First-principles data

| crystal | space group | case | method | remark | result | measured |
|---|---|---|---|---|---|---|
| Ba2Ir2In3 | #12 | - | DFT-r2SCAN | - | interband ε2 (3 eV) 13; interband ε2 (5 eV) 5.6 | - |
| film of tetragonal WSi2 (110) on rhombohedral Ga2O3 (0001) | - | - | r2SCAN+rVV10 | - | shortest distance across 1.76 Å; interface dipole -0.25 eV | - |
| BiMgVO5 | #14 | nitrogen dopant on an oxygen site (N_O), Wyckoff site 4e at 0.3, 0.57, 0.83, growth conditions giving the lowest defect formation energy | r2SCAN with HSE06 band edges | - | formation energy with Fermi level in mid gap 3.04 eV | - |
| amorphous Al2SiO5 | - | interstitial F, mean over sites | DFT-r2SCAN | the same calculation in HSE06 failed its lab check; a learned potential made the glass | transition level above valence band (0/-1) 0.38 eV | - |
| HfSiO4 | #141 | hydrogen interstitial defect complexed with the hafnium vacancy (H_i–V_Hf) | DFT-HSE06 | v_Hf–H_i(-5) may not be converged; shallow levels aren't counted | lowest stable charge -5 e | - |
| PdPtAuIn | #47 | - | DFT-r2SCAN | - | unscreened plasma energy of free electrons 3.85 eV; least unscreened plasma energy over polarisations 3.28 eV; plasmonic quality −ε1/ε2 at 633 nm 0.36; sunlight absorbed by an opaque piece 37 %; daylight through a 10 nm film 21 %; mean interband ε2 from 800 to 2500 nm 44 | - |
| V6RuIr | #38 | - | DFT-r2SCAN | - | permittivity at 633 nm (ε1) -2.4; permittivity at 633 nm (ε2) 35 | - |
| Ba2Mg3F10 | #12 | - | DFT-r2SCAN | - | elastic constant (C11) 152 GPa; elastic constant (C12) 50.4 GPa; elastic constant (C13) 53.6 GPa; elastic constant (C22) 128 GPa; elastic constant (C23) 58.5 GPa; elastic constant (C33) 100 GPa | - |
| La2Sn2O5 | #11 | - | r2SCAN+rVV10 | - | density 6.37 g/cm³; energy above competing phases 52 meV/atom; cohesive energy 6.04 eV/atom | - |
| TiSe | #221 | - | DFT-r2SCAN | - | volume 16.4 Å³/atom | TiSe (P63/mmc): volume = 17.06 Å³/atom (diffraction) |
| GaAl3BAs5 | #160 | - | DFT-HSE06 | - | calculated band gap 0.97 eV | - |
| Hg2CdS3 | #9 | hole carriers | HSE06 + spin-orbit coupling | - | Seebeck coefficient at 900 K (doping 1e+18 per cm³) 644 μV/K; Seebeck coefficient at 900 K (doping 1e+19 per cm³) 514 μV/K; Seebeck coefficient at 900 K (doping 1e+20 per cm³) 318 μV/K; Seebeck coefficient at 900 K (doping 1e+21 per cm³) 136 μV/K | - |
| Zr2PTe2 | #166 | - | r2SCAN+rVV10 | - | reflectance (450 nm) 39 %; reflectance (550 nm) 42 %; reflectance (633 nm) 39 %; reflectance (650 nm) 38 % | - |
| YCuSe2 | #10 | arsenic dopant on a selenium site (As_Se), Wyckoff 2n, x = 0.26, y = 0.5, z = 0.17 | r2SCAN with HSE06 band edges | further charges may be stable | unpaired electrons (charge 0) 1; unpaired electrons (charge -1) 0.00 | - |
| scheelite-type YTaO4 | - | - | DFT-r2SCAN | elastically unstable | elastic constant (C11) 259 GPa; elastic constant (C12) 139 GPa; elastic constant (C13) 68.3 GPa; elastic constant (C33) 221 GPa; elastic constant (C44) 32.4 GPa; elastic constant (C66) -20.7 GPa | - |
| Zr2Fe3Ni | P-43m | (210) surface | DFT-r2SCAN | - | surface energy 2.35 J/m2 | - |